## Li2TeS3 (P21/c)
HSE06 results
computed smallest direct band-gap energy Eg,dir: 1.93 eV
computed Eg (with SOC): 1.87 eV
D_calc: 3.20 g/cc
energy relative to competing phases: -19 meV per atom
experimental value: band gap = 1.95 eV (powder, diffuse reflectance), optical gap = 1.95 eV (at an unstated temperature, from the optical absorption spectrum)

## Lu₂Po₂Te (R3̄m)
HSE06+D3 results
computed smallest direct band-gap energy Eg,dir: 1.73 eV
D_calc: 9.21 g/cc

## GaAgSiSe₄ (P222₁)
HSE06 results
computed smallest direct band-gap energy Eg,dir: 2.54 eV

## BiSbOS2 (P21/m)
HSE06 results
computed smallest direct band-gap energy Eg,dir: 0.63 eV

## ThNBr (P4/nmm)
HSE06 results
computed smallest direct band-gap energy Eg,dir: 3.74 eV
computed Eg (with SOC): 3.58 eV

## CaCu2S2 (P-3m1)
HSE06 results
computed smallest direct band-gap energy Eg,dir: 2.42 eV

## RbF3 (Pnnm)
r²SCAN+rVV10 results
computed smallest direct band-gap energy Eg,dir: 2.93 eV

## SrLa2Ti3O10 (Cmcm)
HSE06 results
computed smallest direct band-gap energy Eg,dir: 3.65 eV

## ordered Sr₀.₅Ca₀.₅O (R3̄m)
HSE06 results
computed smallest direct band-gap energy Eg,dir: 5.18 eV

## PbC₄O₄ (C2/m)
HSE06 results
computed smallest direct band-gap energy Eg,dir: 3.23 eV

## AuRb₂Sb (Cmcm)
HSE06 results
computed smallest direct band-gap energy Eg,dir: 1.68 eV

## MnCuF₆ (P2/c)
r2SCAN results
computed smallest direct band-gap energy Eg,dir: 0.47 eV

## GaMgGeN₃ (P2₁)
HSE06 results
computed smallest direct band-gap energy Eg,dir: 3.81 eV
D_calc: 4.98 g/cc

## In4GeSiS4 (P-3m1)
HSE06 results
computed smallest direct band-gap energy Eg,dir: 1.33 eV
D_calc: 4.13 g/cc
energy relative to competing phases: 10 meV per atom

## ZnNa₂Se₂ (Ibam)
PBEsol results
computed smallest direct band-gap energy Eg,dir: 1.83 eV
experimental value: band gap = 2.9 eV (powder, diffuse reflectance)

## SrGa2Se4 (Ama2)
r²SCAN+D3 results
computed smallest direct band-gap energy Eg,dir: 2.55 eV

## Ca₂NF (Fd3̄m)
r2SCAN results
computed smallest direct band-gap energy Eg,dir: 2.28 eV

## cubic perovskite AgMgF3 (Pm-3m)
HSE06 results
computed smallest direct band-gap energy Eg,dir: 4.93 eV

## Na₅O₂Cl (Cmmm)
r²SCAN+rVV10 results
computed smallest direct band-gap energy Eg,dir: 1.72 eV

## TlAuI2 (C2/m)
HSE06 results
computed smallest direct band-gap energy Eg,dir: 4.05 eV
D_calc: 4.88 g/cc
energy relative to competing phases: 31 meV per atom

## W₂Tl₂O₇ (Amm2)
HSE06 results
computed smallest direct band-gap energy Eg,dir: 2.50 eV

## Li2InAlSe4 (Pc)
HSE06 results
computed smallest direct band-gap energy Eg,dir: 3.22 eV

## Li3SbO3 (R-3)
r2SCAN results
computed smallest direct band-gap energy Eg,dir: 3.47 eV

## MgCl2 (Pa-3)
HSE06 results
computed smallest direct band-gap energy Eg,dir: 5.69 eV
experimental value: MgCl2 (R-3m): band gap = 9.2 eV